Within DFT-HSE06, Pb₂Ti₃O₈ (space group C2/m) is found to have an electronic part of the relative permittivity (εel) of 5.19, a refractive index of 2.28, a birefringence Δn of 0.110, a sub-bandgap reflectance of 0.152 and an αel of 24.6 Å³ per formula unit. Within DFT-HSE06, CsZn₄(BO₃)(PO₄)₂ (space group P2₁/m) is found to have an electronic part of the relative permittivity (εel) of 2.51, a refractive index of 1.58, a birefringence Δn of 0.044, a sub-bandgap reflectance of 0.051 and an αel of 22.3 Å³ per formula unit. CuSn(PO₄)₂ (space group P2₁/m) was studied in r2SCAN and HSE06, where its electronic part of the relative permittivity (εel) equals 2.95, its ε_ion equals 3.88, its refractive index equals 1.72, its birefringence Δn equals 0.083, its sub-bandgap reflectance equals 0.070 and its αel equals 13.6 Å³ per formula unit. Within DFT-HSE06, Y₃VO₆ (space group R3̄) is found to have an electronic part of the relative permittivity (εel) of 3.81, a refractive index of 1.95, a birefringence Δn of 0.033, a sub-bandgap reflectance of 0.104 and an αel of 15.7 Å³ per formula unit. AlCrS₃ (space group Cmc2₁) was studied in DFT-HSE06, where its electronic part of the relative permittivity (εel) equals 6.19, its refractive index equals 2.49, its birefringence Δn equals 0.348, its sub-bandgap reflectance equals 0.182 and its αel equals 14.6 Å³ per formula unit. La₄Cu₆MgS₁₀ (space group P1̄) was studied in DFT-r2SCAN, where its electronic part of the relative permittivity (εel) equals 8.13, its ε_ion equals 10.2, its refractive index equals 2.85, its birefringence Δn equals 0.095, its sub-bandgap reflectance equals 0.231 and its αel equals 68.5 Å³ per formula unit. Within DFT-HSE06, barytocalcite BaCa(CO₃)₂ is found to have an electronic part of the relative permittivity (εel) of 2.65, a refractive index of 1.63, a birefringence Δn of 0.154, a sub-bandgap reflectance of 0.057 and an αel of 11.3 Å³ per formula unit. When it is measured, the refractive index is 1.525 (at 589 nm, least principal value, mineralogical optical data). BaAl₄As₂O₁₂ (space group I4/m) was studied in DFT-r2SCAN, where its electronic part of the relative permittivity (εel) equals 3.33, its ε_ion equals 7.50, its refractive index equals 1.82, its birefringence Δn equals 0.024, its sub-bandgap reflectance equals 0.085 and its αel equals 20.5 Å³ per formula unit. Within DFT-HSE06, Y₄Zr₃O₁₂ (space group P1̄) is found to have an electronic part of the relative permittivity (εel) of 3.95, a refractive index of 1.99, a birefringence Δn of 0.050, a sub-bandgap reflectance of 0.109 and an αel of 29.8 Å³ per formula unit. Within DFT-r2SCAN, Pb₃Ga₁₀GeO₂₀ (space group C2/m) is found to have an electronic part of the relative permittivity (εel) of 3.92, an ε_ion of 16.9, a refractive index of 1.98, a birefringence Δn of 0.031, a sub-bandgap reflectance of 0.108 and an αel of 52.1 Å³ per formula unit. Within r2SCAN and r2SCAN+rVV10, GaAlP₂S₈ (space group P222) is found to have an electronic part of the relative permittivity (εel) of 3.97, an ε_ion of 1.22, a refractive index of 1.99, a birefringence Δn of 0.158, a sub-bandgap reflectance of 0.110 and an αel of 35.9 Å³ per formula unit. FeGa₂Se₄ (space group I4̄) was studied in r2SCAN and HSE06, where its electronic part of the relative permittivity (εel) equals 6.64, its refractive index equals 2.58, its sub-bandgap reflectance equals 0.194 and its αel equals 26.7 Å³ per formula unit. Within r2SCANh, KHI₂ (space group Immm) is found to have an electronic part of the relative permittivity (εel) of 3.06, a wavenumber of the lowest optical phonon at the Γ point of 46 cm^-1 and a top of the phonon spectrum at Γ with the LO–TO correction applied of 1187 cm^-1. SrZnB₂O₅ (space group C2) was studied in DFT-HSE06, where its electronic part of the relative permittivity (εel) equals 2.78, its refractive index equals 1.67, its birefringence Δn equals 0.110, its sub-bandgap reflectance equals 0.062 and its αel equals 9.45 Å³ per formula unit. Within DFT-HSE06, CuPF₆ (space group Fm3̄m) is found to have an electronic part of the relative permittivity (εel) of 1.91, a refractive index of 1.38, a birefringence Δn of 0.000, a sub-bandgap reflectance of 0.026 and an αel of 6.25 Å³ per formula unit. Within DFT-HSE06, perovskite SmScO₃ is found to have an electronic part of the relative permittivity (εel) of 4.19, a refractive index of 2.05, a birefringence Δn of 0.050, a sub-bandgap reflectance of 0.118 and an αel of 7.79 Å³ per formula unit. Experimentally, SmScO3 (Pnma) has a refractive index of 2.07 (film, ellipsometry at 400 nm). Within DFT-HSE06, sillimanite-type LiZn(SO₄)F is found to have an electronic part of the relative permittivity (εel) of 2.51, a refractive index of 1.59, a birefringence Δn of 0.036, a sub-bandgap reflectance of 0.051 and an αel of 6.93 Å³ per formula unit. Within r2SCAN0, Sr₃Sc₂Si₃O₁₂ (space group Ia3̄d) is found to have an electronic part of the relative permittivity (εel) of 3.07, a wavenumber of the lowest optical phonon at the Γ point of 96 cm^-1 and a top of the phonon spectrum at Γ with the LO–TO correction applied of 997 cm^-1. SrAl₄O₇ (space group C2/c) was studied in DFT-HSE06, where its electronic part of the relative permittivity (εel) equals 2.59, its refractive index equals 1.61, its birefringence Δn equals 0.033, its sub-bandgap reflectance equals 0.054 and its αel equals 13.0 Å³ per formula unit. In the lab, it shows a refractive index of 1.623 (at 589 nm, middle principal value). Cs₂KCuF₆ (space group Fm3̄m) was studied in r2SCAN and HSE06, where its electronic part of the relative permittivity (εel) equals 2.44, its ε_ion equals 3.85, its refractive index equals 1.56, its birefringence Δn equals 0.000, its sub-bandgap reflectance equals 0.048 and its αel equals 13.9 Å³ per formula unit. Within DFT-r2SCAN, Ba₃Co(CN)₃ (space group P6₃/m) is found to have an electronic part of the relative permittivity (εel) of 6.21, an ε_ion of 7.70, a refractive index of 2.49, a birefringence Δn of 0.209, a sub-bandgap reflectance of 0.183 and an αel of 31.2 Å³ per formula unit. Within DFT-r2SCAN, Ca₂Bi₂O₂Se₃ (space group C2/m) is found to have an electronic part of the relative permittivity (εel) of 9.40, an ε_ion of 36.5, a refractive index of 3.07, a birefringence Δn of 1.133, a sub-bandgap reflectance of 0.258 and an αel of 36.5 Å³ per formula unit. HfSnO4 (space group P2/c) was studied in DFT-r2SCAN, where its electronic part of the relative permittivity (εel) equals 4.23, its wavenumber of the lowest optical phonon at the Γ point equals 117 cm^-1, its top of the phonon spectrum at Γ with the LO–TO correction applied equals 761 cm^-1, its average frequency ω_avg of the polar lattice vibrations equals 259 cm^-1 and its lowest principal static relative permittivity equals 14.8. Sr₅Cr₃O₁₂F (space group P2₁) was studied in r2SCAN+U and HSE06, where its electronic part of the relative permittivity (εel) equals 3.22, its refractive index equals 1.80, its birefringence Δn equals 0.022, its sub-bandgap reflectance equals 0.081, its αel equals 32.4 Å³ per formula unit and its frequency of the highest polar LO mode equals 909 cm^-1.